Simulation summary

As measured, PtS (P42/mmc) has a density of 10.04 g/cm³ (300 K) and a cohesive energy of 4.83 eV per atom.
Q: What does r2SCAN meta-GGA give for PtS (space group P42/m)?
A: The mass density is 10.96 g/cm³, the ΔE vs. competing phases is 36 meV atom⁻¹ and the cohesive energy is 4.83 eV atom⁻¹.

Task: estimate the r2SCAN+SOC result for positive charge carriers (holes) in InAl2N3 (space group No. 36).
Answer: thermopower at 300 K for a doping level of 1e+18 cm⁻³ 621 μV K⁻¹, thermopower at 300 K for a doping level of 1e+19 cm⁻³ 426 μV K⁻¹, thermopower at 300 K for a doping level of 1e+20 cm⁻³ 258 μV K⁻¹ and thermopower at 300 K for a doping level of 1e+21 cm⁻³ 152 μV K⁻¹

Q: What does HSE06 hybrid DFT give for RbTmZnTe3 (space group No. 63) (remark: 4f levels left out)?
A: The computed Eg^dir is 2.09 eV, the computed band gap with SOC is 1.86 eV and the computed minimum direct band gap with spin-orbit coupling is 1.86 eV.

Task: estimate the r2SCAN meta-GGA result for TiCu2P2 (space group No. 164).
Answer: Drude plasma frequency in the a direction 2.1 eV and ħω_p,c 3.0 eV

Q: What does r2SCAN+rVV10 give for CsNpSe2F (space group No. 11)?
A: The unsigned on-site spin magnetic moment (Np, w/ SOC) is 2.42 Bohr magnetons.

Task: estimate the r2SCAN+rVV10 result for Ti2SnSe6 (space group No. 162).
Answer: formation enthalpy -0.95 eV atom⁻¹

Experimentally, MnNi3 (Pm-3m) has a volume of 11.60 Å³/atom (diffraction).
Task: estimate the r2SCAN meta-GGA result for MnNi3 (space group No. 139).
Answer: average volume per atom 11.2 Å³/atom

Q: What does r2SCAN meta-GGA give for pyrite-type CuSe2?
A: The resistivity temperature coefficient α at 300 K is 0.35 % per K, the resistivity ρ at T = 77 K is 11 micro-ohm cm, the 8 nm wire resistivity at 300 K along the best of three axes is 68 micro-ohm cm, the current-weighted electron mean free path at 300 K is 3.3 nm, the Drude scattering time τ at 300 K is 6.2 fs and the electronic thermal conductivity from the Wiedemann–Franz law at 300 K is 13 W/(m K).

Task: estimate the r2SCAN+rVV10 shifted to the HSE06 gap result for FrRbCu2Te2 (space group No. 8).
Answer: computed E_onset − Eg 0.46 eV, direct absorption onset at α = 10 μm⁻¹ 2.97 eV, linear absorption coefficient (direct transitions, 589 nm) 1.8 per μm and theoretical maximum power conversion efficiency of a 0.5 μm thick solar cell from direct absorption 23.1 %

Q: What does r2SCAN meta-GGA give for N on O's site next to Ta on Zr's site in monoclinic ZrO2 (space group P21/c) (remark: N_O–Ta_Zr(+8) may not be converged; N_O–Ta_Zr(+6) may not be converged)?
A: The (8+/6+) level relative to the valence band maximum is -0.63 eV.

Q: What does PET-OMAD-S (machine-learned potential) give for W2GaC (space group No. 160) (biaxially strained by +2.4% in the (0001) plane) (remark: without LO-TO splitting)?
A: The top zone-centre optical mode is 668 1/cm.

Task: estimate the r2SCAN meta-GGA result for MgCoCrS4 (space group No. 74).
Answer: elastic stiffness constant C11 163 GPa, elastic stiffness constant C12 48.7 GPa, elastic stiffness constant C13 75.2 GPa, elastic stiffness constant C22 156 GPa, elastic stiffness constant C23 80.5 GPa and elastic stiffness constant C33 129 GPa

Q: What does r2SCAN shifted to the HSE06 gap give for SrSeO3 (space group No. 14)?
A: The index of refraction at 589 nm along a principal axis tilted 9° from a is 1.73, the refractive index nb at 589 nm is 1.83 and the principal refractive index at 589 nm (axis nearly normal to the ab plane) is 1.88.

Task: estimate the DD-r2SCANH with spin-orbit coupling result for KInW2O8 (space group No. 164).
Answer: DD-r2SCANH minimum direct gap minus fundamental gap 0.05 eV

Q: What does r2SCAN shifted to the HSE06 gap give for Ba2CaWN4 (space group No. 61)?
A: The zero-frequency electronic refractive index is 2.28, the optical dielectric constant is 5.18, the 589 nm refractive index is 2.38, the Δn (long-wavelength limit) is 0.022, the Δn(589 nm) is 0.028 and the Abbe's number is 16.

Q: What does r2SCAN+rVV10 give for SiO2-CaO glass (molar ratio 66:34) (remark: a learned potential made the glass)?
A: The harmonic heat capacity at 100 K is 0.288 kJ/(kg K), the harmonic heat capacity at 150 K is 0.440 kJ/(kg K), the harmonic heat capacity at 200 K is 0.559 kJ/(kg K), the harmonic heat capacity at 250 K is 0.655 kJ/(kg K), the harmonic heat capacity at 300 K is 0.733 kJ/(kg K) and the harmonic heat capacity at 400 K is 0.848 kJ/(kg K).